First-principles data

formula & space group & system & functional & result & experimental value \\
\hline
cubic double perovskite Ba$_2$YNbO$_6$ & - & +0.8% biaxial strain in the (001) plane & PBEsol & V/N 15.0 Å3/atom & unstrained Ba2YNbO6 (Fm-3m): volume 14.99 Å³/atom (diffraction) \\
BaPt$_4$Cd & F$\bar{4}$3m & +1% biaxial strain in the (001) plane & r²SCAN & N(E) within ~0.2 eV of E$_F$ 0.707 states/eV per atom; strain-induced change in total energy 2.001 meV atom⁻¹; half-trace of the in-plane stress tensor (compression negative) 1.620 GPa & - \\
K$_2$CeSnSe$_4$ & P2/m & - & r2SCAN+rVV10 & V/N 29.9 Å3/atom & - \\
CdCr$_2$GeO$_6$ & R3 & - & DD-RSH-CAM & theoretical band gap E$_g$ 5.08 eV & - \\